First-principles data

wurtzite-derived Zn2PN3 by r2SCAN meta-GGA → volumetric mass density 5.39 g/cm^3, decomposition energy (negative if stable) -202 meV per atom, E_coh per atom 3.98 eV/atom
Zr3SiO8 [I-42m], interstitial O, in the growth that favours it most by r²SCAN with HSE06 band edges → defect formation energy E^f for a mid-gap Fermi level 2.53 eV
Ac2YLiS5 [Cmc21, orthorhombic] by r2SCAN meta-GGA → calculated energy gap 1.46 eV
MgAl2GeO6 [C2/c] by r2SCAN meta-GGA → main component Vzz of the EFG tensor at Mg -1.65 ×10²¹ V/m², ηQ(Mg) 0.78, unsigned quadrupole coupling constant (QCC) of Mg 7.96 MHz, highest Mg NQR frequency 2.18 MHz, main component Vzz of the EFG tensor at Al -1.86 ×10²¹ V/m², ηQ(Al) 0.65
2H-tungsten disulfide, Rh_W, 1 in 8 by r²SCAN+rVV10 (remark: doubtful: the moment doesn't fit the electron count, so bands are partly filled on this k-mesh) → total spin moment per cell 2.309 μB, maximum spin magnetic moment on a single atom 0.703 μB
InB4O7 [Pmn21, orthorhombic] by r2SCAN meta-GGA → mean atomic volume 8.4 Å³/atom
germanium arsenide (20-1) surface [C2/m, monoclinic] by r2SCAN meta-GGA → surface ionisation energy 5.45 eV
V2LiCs3Cl9 [C2/m, monoclinic] by r²SCAN+U+rVV10 → average electron effective mass 14.00 m_e
InBa2O3F [P4/nmm, tetragonal] by r2SCAN meta-GGA → mean atomic volume 17.4 Å³/atom
dicopper tin trisulfide [Cmc21, orthorhombic] by r²SCAN + SOC (remark: The undoped crystal's own electrons and holes change the coefficient by 10 μV/K or more up to 10¹⁹ per cm³ at 300 K, up to 10²⁰ at 600 K and up to 10²⁰ at 900 K, and the second set's often at heavier doping and lower temperature too. Those values, of which some even have their sign reversed, hang on the gap, and on giving electrons and holes the same relaxation time. r2SCAN usually makes a gap too narrow. HSE06 gives these bands a gap of 0.70 eV) → undoped Seebeck coefficient at 300 K -86 μV K⁻¹, undoped Seebeck coefficient at 600 K -69 μV K⁻¹, undoped Seebeck coefficient at 900 K -63 μV K⁻¹
ZnAuO2 [R-3m] by r2SCAN meta-GGA → net magnetization 0.00 μ_B/atom
Li2NaKS2 [P4mm, tetragonal], Ba_K, 1 in 4 by DFT (PBEsol) → calculated maximum gap around the Fermi energy 2.463 eV, calculated HOMO-LUMO energy gap ΔEHL 0.000 eV
Al2Ag3Zr2 [Cmmm, orthorhombic] by r2SCAN meta-GGA → main component Vzz of the EFG tensor at Zr -7.50 ×10²¹ V/m², ηQ(Zr) 0.19, unsigned quadrupole coupling constant (QCC) of Zr 31.9 MHz, highest Zr NQR frequency 9.51 MHz, main component Vzz of the EFG tensor at Al 1.55 ×10²¹ V/m², ηQ(Al) 0.26
UMn2Tl3Te6 [C2/m, monoclinic] by r²SCAN+rVV10 → mean atomic volume 31.1 Å³/atom
Mn2B2Si [Cmmm, orthorhombic], -2.4% biaxial strain in the (001) plane by PET-OMat-S (machine-learned potential) (remark: doubtful: it relaxed to a cell whose proportions differ from the given one's by over 8%) → E(ε) − E(0) 8.140 meV per atom, average of the two in-plane principal stresses (tension taken as positive) -5.783 GPa
AlAgP2S6 [C2, monoclinic] by r²SCAN+rVV10 → P–S nearest-neighbor distance 2.04 Å, Al–S nearest-neighbor distance 2.45 Å, Ag–S nearest-neighbor distance 2.73 Å
tetragonal sodium thiophosphate [P-421c, tetragonal] by DFT (PBEsol) → formation energy per atom -0.91 eV/atom
K2TlUTe4 [P2/m] by r²SCAN+rVV10 → plasma frequency ωp 1.35 eV, root-mean-square Fermi velocity 2.19 ×10⁵ m/s, product of resistivity and mean free path 69.3 ×10⁻¹⁶ Ω m², plasma frequency along the direction where it is lowest 0.14 eV, largest principal plasma frequency 1.81 eV, ρ0λ along the best axis 38.1 ×10⁻¹⁶ Ω m²
hcp cobalt by LDA (VWN) → electronic DOS in a window of about ±0.2 eV centered on the Fermi energy 0.885 states/eV per atom, spin polarization near EF -57.44 %, maximum spin magnetic moment on a single atom 1.593 μB [measured: ordered moment = 1.71 μB (powder, for Co)]
HfTiIrCu [F-43m], 193Ir Mössbauer spectrum by r2SCAN meta-GGA → chemical isomer shift of Ir relative to iridium metal 2.21 mm/s, QS(Ir) 0.00 mm/s
C13H17FO3S [P21, monoclinic] by HSE06 hybrid DFT → calculated minimum direct energy gap 5.20 eV, calculated energy gap including spin-orbit interaction 5.08 eV
Pd2Ta3 [I4/mmm, tetragonal] by r2SCAN meta-GGA → bulk elastic modulus 212 GPa
CrLaAs2 [R-3m, rhombohedral] by r2SCAN meta-GGA → interband contribution to ε2 at 0.5 eV 0.77, interband contribution to ε2 at 0.75 eV 8.6, interband contribution to ε2 at 1 eV 20, interband contribution to ε2 at 1.25 eV 19, interband contribution to ε2 at 1.5 eV 20, interband contribution to ε2 at 2 eV 17
crystalline Ta3Zr/a-HfSiO4, with 2 interfacial O atoms per nm² by r2SCAN meta-GGA (remark: a learned potential made the glass) → Φm of the separated electrode 3.769 eV, unrelaxed interfacial separation energy per unit area 2.302 J/m2
Y6SiS5 [C2/m, monoclinic] by r2SCAN meta-GGA → main component Vzz of the EFG tensor at Si 0.08 ×10²¹ V/m², ηQ(Si) 0.49
Pd8Cu2Sn [C2/m] by r2SCAN meta-GGA → average interband ε₂ between 800 and 2500 nm 48
amorphous Al2O3–MgO–P2O5–SiO2 (48.8 mol% Al2O3, 27.2 mol% MgO, 11.2 mol% P2O5, 12.8 mol% SiO2) by r²SCAN+rVV10 (remark: a learned potential made the glass; this method failed its lab check; its conductivities tend to be low) → Allen–Feldman κ at 600 K 1.47 W/m-K
InSe3 [P1] by PET-OMat-S+D3(BJ) (machine-learned potential) → polycrystalline shear modulus in the Voigt-Reuss-Hill approximation 10.28 GPa, E_VRH 26.56 GPa, νH 0.292
Ga2GeO5 [Cmcm, orthorhombic], V_Ge by r²SCAN with HSE06 band edges → (-/2-) charge transition level above the VBM 2.78 eV, (-/2-) charge transition level below the CBM 1.77 eV, (3-/4-) charge transition level above the VBM 3.60 eV, (3-/4-) charge transition level below the CBM 0.95 eV
Li2B2Se5 [C2/c, monoclinic] by HSE06 hybrid DFT → calculated energy gap 2.51 eV
Mg2YbSb2 [P-3m1, trigonal], conduction-band electrons by HSE06 + SOC → Seebeck coefficient S at T = 900 K and doping concentration 1e+18 cm⁻³ -456 μV K⁻¹, Seebeck coefficient S at T = 900 K and doping concentration 1e+19 cm⁻³ -418 μV K⁻¹, Seebeck coefficient S at T = 900 K and doping concentration 1e+20 cm⁻³ -234 μV K⁻¹, Seebeck coefficient S at T = 900 K and doping concentration 1e+21 cm⁻³ -82 μV K⁻¹
PbGe2Si5 [Pmm2, orthorhombic], at 6 GPa by TASK (remark: doubtful: so small a gap may close between the k-points) → calculated energy gap 0.03 eV